Computed values

## triiron aluminide in No. 71
DFT (r2SCAN) results
imaginary dielectric function ε2 (interband only) at 3 eV: 12
imaginary dielectric function ε2 (interband only) at 5 eV: 6.7

## SnCu2Sr in No. 166
N12 results
lowest ω_opt(Γ) (< 0 if imaginary): 69.67 cm⁻¹

## VNa2Cs3F9 in No. 12
r2SCAN+U results
formation energy relative to the convex hull: 28 meV atom⁻¹
mass per unit volume: 4.18 g/cm³

## GaAgLa2 in No. 123
DFT (r2SCAN) results
incompressibility: 54 GPa

## TiMnNi2O6 in No. 146
r2SCAN+U results
elastic shear modulus: 104 GPa
Young's modulus: 268 GPa

## Pt2RhTa3 in No. 123
WC results
heat of formation: -0.6 eV/atom

## CaMg2Pd2As2 in R-3m
DFT (r2SCAN) results
volume-normalized absorption cross section of a small nanosphere in water (400–700 nm): 17 μm²/μm³
volume-normalized absorption cross section of a small nanosphere in water (700–1350 nm): 6.6 μm²/μm³

## AgLi2As in No. 63
r2SCAN+rVV10 results
magnetic moment per atom: 0.0 μB/atom

## orthorhombic perovskite scandium aluminate
r2SCAN+rVV10 results
magnetic moment per atom: 0.0 μB/atom

## InY3O6 in No. 148, substitutional N impurity at the O site (N_O), site 18f at 0.03 0.21 0.4, in the growth that favours it most
r2SCAN with HSE06 band edges results
energy of formation for net charge +2 with the electron chemical potential at the VBM: 0.60 eV
energy of formation for net charge +1 with the electron chemical potential at the VBM: 2.13 eV
energy of formation for net charge 0 with the electron chemical potential at the VBM: 3.37 eV
energy of formation for net charge -1 with the electron chemical potential at the VBM: 5.65 eV

## Sn7Ga2Ba3 in No. 10
DFT (r2SCAN) results
mean Bader atomic volume of barium: 28.4 Å³
mean Bader atomic volume of gallium: 22.8 Å³
mean Bader atomic volume of tin: 33.8 Å³

## CoInTiS3 in P21/m
DFT (r2SCAN) results
formation energy relative to the convex hull: 73 meV atom⁻¹
cohesive energy per atom: 4.39 eV/atom
mass per unit volume: 4.29 g/cm³

## NiCo3 in No. 65
r2SCAN+SOC results
magnetic anisotropy constant K: 0.27 MJ/m³
MAE: 0.018 meV per magnetic atom
anisotropy field Ba: 0.40 T
magnetic hardness parameter κ: 0.34
upper limit of the energy product: 411 kJ/m³
spin part of the magnetisation: 1.70 T

## MgB4N4 in P-3m1
DFT (r2SCAN) results
mean atomic volume: 7 Å³ per atom

## Sn2Pd4Ca3P2 in No. 164
hybrid DFT (HSE06) results
theoretical SOC-corrected band gap: 0.00 eV

## Ti3MnSr4O12 in No. 229
r2SCAN+U results
incompressibility: 189 GPa

## CuLiS in No. 187
DFT (LDA) results
theoretical bandgap: 0.0 eV
expt.: CuLiS (phase not stated): optical gap = 2.0 eV (assuming indirect transition, sputtered film, optical transmission and reflection)

## rhombohedral perovskite lanthanum aluminum oxide
hybrid DFT (HSE06) results
theoretical bandgap: 5.3 eV
expt.: band gap = 5.6 eV (single crystal, optical measurement)

## C7H11NNiO8 in No. 2
r2SCAN+U+rVV10 results
N–Ni nearest-neighbor distance: 2.05 Å

## Ir3RhEu2 in No. 166
DFT (r2SCAN) results
saturation magnetic polarisation Js: 1.31 T
spin polarization at the Fermi level: 75 %

## NiCdPd10 in No. 12
PBEsol+DMFT results
maximum dynamically screened moment of a d shell in the paramagnetic state: 0.862 μ_B
largest instantaneous d-shell magnetic moment: 1.049 μ_B

## ZrHfSSe3 in No. 156
HSE06+D3(BJ) results
theoretical width of the largest electronic gap close to EF: 0.971 eV
theoretical E_LUMO − E_HOMO: 0.971 eV

## V2PdNiO8 in No. 164
r2SCAN+U results
largest phonon frequency in the Brillouin zone: 1067 cm⁻¹
highest LO phonon frequency at Γ: 1060 cm⁻¹
phonon band centre: 403 cm⁻¹
Debye temperature θD from the average phonon frequency: 774 K
width of the largest phonon bandgap: 177 cm⁻¹
ZPVE: 75.0 meV atom⁻¹

## ReRbH2Cl8 in No. 2
r2SCAN+rVV10 results
depth of the monolayer conduction band minimum below the vacuum level: 6.53 eV
single-layer total magnetization: 2 μB per formula unit
monolayer thickness t (top to bottom atomic plane): 3.56 Å
d_interlayer (bulk): 5.78 Å
nearest atom-pair distance across the interlayer gap: 3.14 Å

## ordered Mo0.5W0.5Pd2 in No. 59
DFT-PBEsol results
mean atomic volume: 15 Å³ per atom

## Ta2PbO2F8 in No. 2
DSH results
theoretical Eg^dir: 8.155 eV

## Ge in Fd-3m, Br migration by the interstitial mechanism, diamond-cubic, charge +1
hybrid DFT (HSE06) results
barrier to long-range migration in three dimensions: 1.78 eV

## Li3GeF7 in No. 8
r2SCAN shifted to the HSE06 gap results
energy at which direct absorption first reaches 1 per micrometre: 8.17 eV
theoretical offset of the absorption onset above the band gap: 0.16 eV
energy at which direct absorption first reaches 10 per micrometre: 9.72 eV
direct contribution to the absorption coefficient at 589 nm: 0.00 per μm
theoretical maximum power conversion efficiency of a 0.5 μm thick solar cell from direct absorption: 0.0 %

## germanium monotelluride in No. 63
hybrid DFT (HSE06) results
theoretical bandgap: 0.0 eV
expt.: GeTe (distorted rock salt, R3m): band gap = 0.6 eV

## VCrLaCaO6 in No. 7
r2SCAN+U results
elastic shear modulus: 97 GPa
Young's modulus: 249 GPa

## C15H12BrNO2S in No. 2
r2SCAN+rVV10 shifted to the HSE06 gap results
theoretical offset of the absorption onset above the band gap: 0.01 eV
energy at which direct absorption first reaches 10 per micrometre: 2.97 eV
direct contribution to the absorption coefficient at 589 nm: 0.00 per μm
theoretical maximum power conversion efficiency of a 0.5 μm thick solar cell from direct absorption: 4.8 %

## La5RuBi2 in Pnma
r2SCAN+rVV10 results
density of states at the Fermi level with spin-orbit coupling: 0.88 per eV per atom